Pb4SSeTe2 in Cmmm by r²SCAN => V/N 32 Å^3/atom
Mn2FeSn in F-43m by r²SCAN => V/N 15 Å^3/atom
CaSc4Zn5 in P4/mmm by PET-OMat-S (machine-learned potential) => V/N 20 Å^3/atom
YFeF6 in C2/m by r²SCAN+U+rVV10 => V/N 13 Å^3/atom
Er3CuAl3Ge2 in P-62m by r²SCAN => V/N 19 Å^3/atom
ScNiCu2 in R-3m by r²SCAN => V/N 14 Å^3/atom
Ge2Se3 in R-3m by rev-vdW-DF2 => V/N 22 Å^3/atom
Gd2ReO5 in P4/n by r²SCAN => V/N 13 Å^3/atom; vs expt.: volume 13.13 Å³/atom (diffraction)
PtZn2 in Cmcm by r²SCAN => V/N 14 Å^3/atom
SrYSnSb3 in R-3m by r²SCAN => V/N 32 Å^3/atom
ordered Mg0.4Cd0.6S0.8Se0.2 in Imm2, (001) in-plane biaxial strain of +0.75% by BLYP => V/N 27 Å^3/atom
CuIn0.9Al0.1Te2 in I-42d, random alloy by r²SCAN+rVV10 => V/N 30 Å^3/atom
copper aluminium ditelluride in I-42d, (100) in-plane biaxial strain of +3% by PBEsol => V/N 27 Å^3/atom
ordered GeSe0.5Te0.5 in Cm by LDA => V/N 23 Å^3/atom
Rb2TeCl4Br2 in I4/mmm, uniaxial strain ε = -0.8% along [110] by PBEsol => V/N 31 Å^3/atom
Nb3CrN4 in R-3m by r²SCAN => V/N 10 Å^3/atom
Ir6SiGe in I-42m, +2.25% uniaxial strain along [001] by LDA => V/N 14 Å^3/atom
MgZn2O3 in Cc by r²SCAN => V/N 12 Å^3/atom
Sr3Ag7Al2 in R-3m by r²SCAN => V/N 22 Å^3/atom
LaTiTaO6 in P-31c by r²SCAN => V/N 14 Å^3/atom
CdNiSn2N4 in I-4, SL with (m, n) = (1, 1) by PBEsol => V/N 14 Å^3/atom
Fe2Al2Si3 in Fmm2 by r²SCAN => V/N 13 Å^3/atom
gasparite-(La) (lanthanum orthoarsenate) by r²SCAN => V/N 14 Å^3/atom
Ba2SrO3 in Immm by SCAN+rVV10 => V/N 20 Å^3/atom